Calculated properties

Compound	Space group	System	Method	Remark	Result	measured
Br2Te10Ti15	P-1	two solute atoms far from each other	DFT-r2SCAN	-	density of states N(E) averaged over approximately EF ± 0.4 eV 0.754 states/eV per atom; pair association energy (negative favors association) -0.006 eV	-
Ca2Pt3RuSi4	P-4m2	v_Pt^× (5-fold site), cell size N_atoms = 30	MS-B86bl	-	density of states N(E) averaged over approximately EF ± 0.4 eV 0.353 states/eV per atom	-
Mg3La3Cu2AuZn3	Imm2	-	DFT (LDA)	-	density of states N(E) averaged over approximately EF ± 0.4 eV 0.562 states/eV per atom	-
Ga4GeSTe6	P-3m1	lattice parameters set to GeIn4STe6 values	DFT (LDA)	-	density of states N(E) averaged over approximately EF ± 0.4 eV 0.495 states/eV per atom	-
Mg2RuCoSb2	C2/c	neutral Ru-on-Sb antisite, 24-atom cell	SOGGA	-	density of states N(E) averaged over approximately EF ± 0.4 eV 0.658 states/eV per atom; spin polarization near EF -1.86 %; net magnetic moment of the simulation cell (spin only) 3.178 Bohr magnetons; highest spin magnetic moment among all atomic sites 0.817 Bohr magnetons	-
hcp In	-	-	vdW-DF3-opt1	-	density of states N(E) averaged over approximately EF ± 0.4 eV 0.472 states/eV per atom	-
AgCo	P-3m1	-	OFR2	-	density of states N(E) averaged over approximately EF ± 0.4 eV 0.741 states/eV per atom; spin polarization near EF -61.24 %; highest spin magnetic moment among all atomic sites 1.906 Bohr magnetons	-
AgAu2Ba4Bi	R-3m	-	GAM	-	density of states N(E) averaged over approximately EF ± 0.4 eV 0.612 states/eV per atom	-
Fe3Ga3HfIr3Ti2	Imm2	-	BEEF-vdW	-	density of states N(E) averaged over approximately EF ± 0.4 eV 0.341 states/eV per atom	-
Nb4Mn4Ni4AlGa3	P-43m	-	r2SCAN-L	-	density of states N(E) averaged over approximately EF ± 0.4 eV 0.819 states/eV per atom	-
Ba2O9Ti5	P4/mmm	Sr_Ba, on 1 of 4 sublattice sites	DFT-PBEsol	-	density of states N(E) averaged over approximately EF ± 0.4 eV 0.332 states/eV per atom	-
As2CdGaPd10	Pmmm	Ag_Pd (next to 2 As), doped with 10% silver	DFT (LDA)	doubtful: the average over energy may be far from the value at the Fermi level itself, and can even change the other way	density of states N(E) averaged over approximately EF ± 0.4 eV 0.234 states/eV per atom	-
Co3Ru2	C2/m	-	DFT-HSE06	-	density of states N(E) averaged over approximately EF ± 0.4 eV 0.436 states/eV per atom; spin polarization near EF -1.72 %; highest spin magnetic moment among all atomic sites 2.222 Bohr magnetons	-
Mo2S5Te3Zr2	P3m1	-	DFT (LDA)	-	density of states N(E) averaged over approximately EF ± 0.4 eV 0.420 states/eV per atom	-
GaTiZr4	P4/mmm	-	DFT-HSE06	-	density of states N(E) averaged over approximately EF ± 0.4 eV 0.893 states/eV per atom	-
Cu2Si2U	I4/mmm	-	DFT-r2SCAN	-	density of states N(E) averaged over approximately EF ± 0.4 eV 0.606 states/eV per atom; spin polarization near EF 64.37 %; highest spin magnetic moment among all atomic sites 2.330 Bohr magnetons	ordered moment = 2 μB (for U, neutron powder diffraction)
O6RuSr2Ta	Fm-3m	Bi_Ta, on 1 of 4 sublattice sites	DFT-r2SCAN	-	density of states N(E) averaged over approximately EF ± 0.4 eV 0.237 states/eV per atom; spin polarization near EF -77.86 %; net magnetic moment of the simulation cell (spin only) 5.979 Bohr magnetons; highest spin magnetic moment among all atomic sites 1.329 Bohr magnetons	-
Chevrel-phase Mo6NpSe8	-	+1% (0001) biaxial strain	DFT-r2SCAN	-	density of states N(E) averaged over approximately EF ± 0.4 eV 0.420 states/eV per atom; spin polarization near EF 24.65 %; highest spin magnetic moment among all atomic sites 3.664 Bohr magnetons	-
Ag2P2O7	C2/m	+3.38% shear strain between [001] and [010]	rVV10	-	density of states N(E) averaged over approximately EF ± 0.4 eV 0.316 states/eV per atom	-
Si5Sn	P3m1	Ge_Si (site 5 of 10), on 1 of 30 sublattice sites	LAK	-	density of states N(E) averaged over approximately EF ± 0.4 eV 0.058 states/eV per atom	-
AgBa4Pb4Zn3	Imm2	-	DFT-r2SCAN	-	density of states N(E) averaged over approximately EF ± 0.4 eV 0.468 states/eV per atom	-
MoNb2Pt2S12W	C2	-	r2SCAN+rVV10	-	density of states N(E) averaged over approximately EF ± 0.4 eV 0.458 states/eV per atom	-
C5Sn3	P-43m	-	DFT-HSE06	-	density of states N(E) averaged over approximately EF ± 0.4 eV 0.137 states/eV per atom	-
ZrTiN2	C2	-3% biaxial strain in the (010) plane	DFT-HSE06	-	density of states N(E) averaged over approximately EF ± 0.4 eV 0.302 states/eV per atom	-